First-principles data

crystal & symmetry & system & method & remark & result & experiment \\
\hline
Mn2 Os1 Pt3 Zn2 & P4/mmm, no. 123 & - & r2SCAN & - & largest atomic moment 3.61 μB; magnetisation 0.00 T; size of the spin polarisation at Fermi level 0.0 %; lead of parallel spins over the best other order -144.3 meV per magnetic atom & - \\
inverse perovskite Ba$_3$PbO & Pm$\bar{3}$m, no. 221 & - & PBEsol, at 300 K with vibrations & - & volume at 300 K with vibrations by PBEsol 32.28 Å³ per atom & volume 32.54 Å³/atom (diffraction) \\
Ca1 La3 N3 O1 & R3m, no. 160 & - & an optimally tuned hybrid (PBE-based, with a spin-orbit correction) & - & theoretical excess of the least direct gap over the band gap, by the optimally tuned hybrid 0.00 eV & - \\
Pa5Si3 & P63/mcm & - & r2SCAN & - & root-mean-square Fermi velocity 1.94 10⁵ m/s & - \\
Li1 Te2 Y1 & R$\bar{3}$m, no. 166 & - & r2SCAN+rVV10 & - & formation energy -1.53 eV/atom & - \\
Co1 Ni1 P1 Si1 & Pmc2$_1$, no. 26 & - & r2SCAN & - & theoretical band gap 0.00 eV & - \\
Zr5NiSb3 & P63/mcm & - & a learned potential, quasi-harmonic to first order, on a structure that the potential relaxed and DFT didn't & - & mean linear thermal expansion at 300 K by a learned potential 9.0 10⁻⁶/K; mean linear thermal expansion from 300 to 1000 K by a learned potential 9.3 10⁻⁶/K; mean Grüneisen parameter at 300 K by a learned potential 1.80; thermal pressure coefficient at 300 K by a learned potential 3.50 MPa/K; thermal expansion along a at 300 K by a learned potential 6.9 10⁻⁶/K; thermal expansion along b at 300 K by a learned potential 6.9 10⁻⁶/K & - \\
Al1 As1 & - & +1.5% [111] uniaxial strain & PBEsol & - & lattice constant a 5.696 Å; density 3.663 g/cm³; mean distance to the nearest neighbour 2.463 Å; shortest distance from Al to its first shell of neighbours 2.463 Å; longest distance from Al to its first shell of neighbours 2.479 Å; mean transverse strain -0.308 % & unstrained Al1 As1 (F-43m): density 3.79 g/cm³ (298 K); unstrained Al1 As1 (zincblende, F-43m): a = 5.661 Å (298 K) \\
YNbO4 & I41/amd & - & r2SCAN & - & theoretical band gap 4.61 eV & YNbO4 (C2/c): optical gap 4.1 eV (absorbance spectrum) \\
C & Fd$\bar{3}$m, no. 227 & (001) plane strained biaxially by +1.6%, remaining dimensions unchanged & PET-OMAD-S (machine-learned potential) & - & energy relative to the unstrained cell 9.564 meV/atom; mean in-plane stress, positive in tension 16.71 GPa & - \\
NaAgPo6 & Pm-3m & - & r2SCAN+rVV10 & - & formation energy -0.14 eV/atom & - \\
Li4 O8 Pd3 & P4$_3$32, no. 212 & spin polarisation off & r2SCAN & - & density 5.36 g/cm³; cohesive energy 3.95 eV/atom & - \\
L21 Co$_2$ZrGa(110) surface & - & 6.3 Å thick film & PBEsol & - & work function 4.22 eV & - \\
Au4 F3 N3 & C2, no. 5 & - & PBE+D4 & - & volume 14.7 Å³/atom & - \\
Ga9 Ni7 & R3, no. 146 & - & PBE & - & volume 13.2 Å³/atom & - \\
O3-type NaCoO$_2$ & - & - & PBE & - & volume 9.8 Å³/atom & - \\
C4 I11 Y10 & C2/m, no. 12 & - & r2SCAN+rVV10, from the Fermi surface & - & mean plasma frequency 1.57 eV & - \\
BaGe & Cmcm & on the lattice of BaSi & PBEsol & - & density of states within about 0.2 eV of the Fermi level 0.372 states/eV per atom; mean Fermi velocity 3.504 10⁵ m/s; Drude plasma energy (mean over directions) 2.171 eV; resistivity times mean free path, ρλ (mean over directions) 44.01 10⁻¹⁶ Ω m² & - \\
Ca1 Ge2 Mg1 N4 & I$\bar{4}$, no. 82 & - & r2SCAN & - & net magnetic moment 0.00 μB/atom & - \\
GeSi5 & I-4m2 & - & GFN1-xTB (tight binding) & - & lowest optical phonon at the zone centre (negative if imaginary) 95.89 cm⁻¹ & - \\
Co4 Fe1 Pr1 & Cmmm, no. 65 & - & r2SCAN & 4f moments left out & largest atomic moment 2.87 μB; magnetisation 1.18 T; size of the spin polarisation at Fermi level 65 %; lead of parallel spins over the best other order 158 meV per magnetic atom & - \\
BaCdZnO3 & Pmmn & - & r2SCAN & - & net magnetic moment 0.00 μB/atom & - \\
Cd3 Mg1 Te4 & Cm, no. 8 & - & PBEsol & - & formation energy -0.49 eV/atom & - \\
KFeF3 & Pm-3m & - & r2SCAN & not the ground state & largest spin moment on one atom 3.424 μB & ordered moment 4.4 μB (perovskite, for Fe, neutron diffraction) \\